Simulation summary

compound  space group  functional  constant-volume heat capacity at 50 K [J/(mol K)]  constant-volume heat capacity at 100 K [J/(mol K)]  constant-volume heat capacity at 200 K [J/(mol K)]  constant-volume heat capacity at 298 K [J/(mol K)]  constant-volume heat capacity at 600 K [J/(mol K)]  constant-volume heat capacity at 1000 K [J/(mol K)]  measured
tetragonal Ag<sub>4</sub>HfTe<sub>4</sub>  I-42m  r2SCAN+rVV10  121.5  183.6  212.4  218.7  223.2  224.1  -
orthorhombic SrMgSi  Pnma  r²SCAN  18.6  45.0  64.5  69.9  73.5  74.4  -
orthorhombic Sr<sub>4</sub>RhTaO<sub>8</sub>  Cmmm  r²SCAN  62  148  242  286  329  342  -
monoclinic CaBe(PO<sub>4</sub>)F  P2<sub>1</sub>/c  r²SCAN  12.8  47.2  96.0  127.2  172.0  188.0  -
AlB2-type zirconium diboride (ZrB2)  -  r²SCAN  2.1  12.0  32.7  48.0  66.0  71.4  heat capacity 48.24 J/(mol K) (298.15 K, adiabatic calorimetry)
cubic SrGd<sub>2</sub>O<sub>4</sub>  Fd-3m  r²SCAN  30.8  72.8  126.0  148.4  167.3  172.2  -
monoclinic AgBi<sub>2</sub>S<sub>3</sub>Cl  P2<sub>1</sub>/m  r²SCAN  76.3  125.3  157.5  166.6  172.2  173.6  -
rhombohedral InCrO<sub>3</sub>  R-3  r2SCAN+U  10.0  32.0  71.5  93.5  115.5  121.0  -
scheelite-type praseodymium arsenate (PrAsO4)  -  r²SCAN  16.8  48.6  88.8  110.4  136.2  144.6  -
LiCoAs  P4/nmm  r²SCAN  11.7  34.8  59.4  67.2  72.9  74.1  -
orthorhombic Ag<sub>2</sub>SnSiTe<sub>4</sub>  Fmm2  r2SCAN+rVV10  106.4  154.4  183.2  191.2  197.6  198.4  -
monoclinic CaYP<sub>7</sub>O<sub>20</sub>  C2/c  r²SCAN  90  194  351  452  609  676  -
tetragonal Ca<sub>2</sub>VO<sub>4</sub>  I-42d  r2SCAN+U  18.2  57.4  110.6  136.5  162.4  170.1  -
SnGe3O8  Immm  r²SCAN  17  66  155  209  270  288  -
Ba2MnO3F  P4/nmm  r2SCAN+U  35.0  84.7  135.8  154.7  169.4  172.9  -
TiVO3  R-3  r2SCAN+U  6.0  29.0  71.5  94.0  115.5  121.0  -